Computed values

Crystal; Symmetry; expt.; Method; Equilibrium volume predicted by a machine-learned interatomic potential [Å³ per atom]; MLIP formation energy (MLIP-relaxed structures) [eV/atom]; Formation energy with respect to competing phases, with relaxations and energies from the same ML interatomic potential [meV atom⁻¹]
Mn2Ni2GaSb; P4/nmm; -; the learned potential PET-OMATPES, at its own relaxed structure and not DFT's; 14.24; -0.236; 183
Hf6Ir7Be8Si8; Fm-3m; -; the learned potential PET-MAD, at its own relaxed structure and not DFT's; 13.62; -0.723; 117
AgCsSe2; P4/nmm; -; the learned potential PET-MAD, at its own relaxed structure and not DFT's; 29.82; -0.606; 94
Ir8Rh8Sc6Si7; Fm-3m; -; the learned potential PET-MAD, at its own relaxed structure and not DFT's; 14.90; -0.971; 60
As2K2Ni; Cmcm; volume 26.32 Å³/atom (diffraction); the learned potential PET-OMATPES, at its own relaxed structure and not DFT's; 27.76; -0.407; 163
MgV2SiO6; P-1; -; the learned potential PET-OMATPES, at its own relaxed structure and not DFT's; 10.15; -2.751; 80
Au2SbZn2; I4/mmm; -; the learned potential PET-MAD, at its own relaxed structure and not DFT's; 18.76; -0.062; 133
Ba2CrKTe5; Amm2; -; the learned potential PET-OMATPES, at its own relaxed structure and not DFT's; 34.75; -1.346; 47